DFT results

r2SCAN run on Mg2RhAu4 in I4/mmm finished: cell volume per atom = 18.0 Å^3/atom
r2SCAN+rVV10 run on tetragonal BaAg2S2 in I4_1/amd finished: cell volume per atom = 26.1 Å^3/atom [expt.: BaAg2S2 (P-3m1): volume 23.97 Å³/atom (diffraction)]
r2SCAN+rVV10 run on rhombohedral Sc2SeI2 in R-3m finished: cell volume per atom = 27.6 Å^3/atom
r2SCAN run on RbAlSbH in R3m finished: cell volume per atom = 27.6 Å^3/atom
PET-OMat-S (machine-learned potential) run on tetragonal RuRhNi3Al5 in P4mm finished: cell volume per atom = 12.7 Å^3/atom
r2SCAN+U run on triclinic Ca2La8Cr5Ti5O30 in P-1 finished: cell volume per atom = 11.9 Å^3/atom
PBEsol run on NaCaLuH6 in P-6, -1% biaxial strain in the (0001) plane finished: cell volume per atom = 10.3 Å^3/atom
r2SCAN run on Ta3Ga2C in P4132 finished: cell volume per atom = 14.5 Å^3/atom
r2SCAN run on monoclinic CaIn2F8 in C2/m finished: cell volume per atom = 11.6 Å^3/atom
r2SCAN run on tetragonal CeZr2C2N in P4/nmm finished: cell volume per atom = 14.1 Å^3/atom
PET-MAD-S 1.6 (machine-learned potential) run on rhombohedral HgZn4Te5 in R3m finished: cell volume per atom = 29.8 Å^3/atom
SevenNet-0 (machine-learned potential) run on YCo2P2 in P4/nmm finished: cell volume per atom = 14.0 Å^3/atom
SCAN+rVV10 run on cubic Ti3Sn in Pm-3n finished: cell volume per atom = 17.6 Å^3/atom
PBEsol run on AuCuIn2Bi4 in P3m1 finished: cell volume per atom = 26.8 Å^3/atom
PBEsol run on monoclinic YAgO2 in C2/m (remark: doubtful: it relaxed to a cell whose proportions differ from the given one's by over 8%) finished: cell volume per atom = 16.1 Å^3/atom
BEEF-vdW run on lime (CaO) finished: cell volume per atom = 14.3 Å^3/atom [expt.: volume 13.97 Å³/atom (293 K, diffraction)]
r2SCAN run on TiTaMoCo in P4mm finished: cell volume per atom = 15.1 Å^3/atom
r2SCAN+rVV10 run on Mo8BS16Br3 in R32 finished: cell volume per atom = 20.1 Å^3/atom
r2SCAN+rVV10 run on orthorhombic HfZr2Pt4Ge4 in Immm finished: cell volume per atom = 17.0 Å^3/atom
r2SCAN+rVV10 run on Cs2(C6HO4Cl2)2(C6H2O4Cl2)·6H2O in P-1 finished: cell volume per atom = 11.7 Å^3/atom
EAM (force field) run on rhombohedral CoPtAl6 in R3m (remark: doubtful: it relaxed to a cell whose proportions differ from the given one's by over 8%) finished: cell volume per atom = 15.6 Å^3/atom
r2SCAN run on orthorhombic Mg2AgZn in Pmmm finished: cell volume per atom = 17.7 Å^3/atom
r2SCAN run on orthorhombic LaCuGa2Al in Imm2 finished: cell volume per atom = 19.1 Å^3/atom
PBEsol run on monoclinic Au2HgGeS2Se2 in C2 finished: cell volume per atom = 24.1 Å^3/atom